2H-tin(IV) sulfide [P-3m1] by LDA (VWN) -> computed Eg 1.2 eV [measured: band gap 2.28 eV (single crystal, XPS and inverse photoemission)]
SiB4O8 [P4322] by DD-r²SCANH -> computed Eg 11.2 eV
Cs5NiAs2 [Cmcm] by HSE06 hybrid DFT -> computed Eg 0.6 eV
CdZnGe2P4 [I-4] by HSE06 hybrid DFT -> computed Eg 1.9 eV
Sr3Fe2SnS9 [P-3m1] by r2SCAN meta-GGA -> computed Eg 0.0 eV
cubic silicon pyrophosphate [Pa-3] by vdW-DF-cx -> computed Eg 5.7 eV
Mn6SiB2 [Immm] by r2SCAN meta-GGA -> computed Eg 0.0 eV
Ta7Mo5 [Cmmm] by r2SCAN meta-GGA -> computed Eg 0.0 eV
Zr3Pd4Bi3As [I222] by evGW@r²SCAN -> computed Eg 0.6 eV
Zn4S3Se [P-4m2], at 16 GPa by DFT (PBEsol) -> computed Eg 2.4 eV
FeAs2O7 [C2] by HSE06 hybrid DFT -> computed Eg 0.2 eV
potassium trisulfide (K2S3) [Cmc21], (100) surface plane, 7.2 Å thick by HSE06 hybrid DFT -> computed Eg 2.8 eV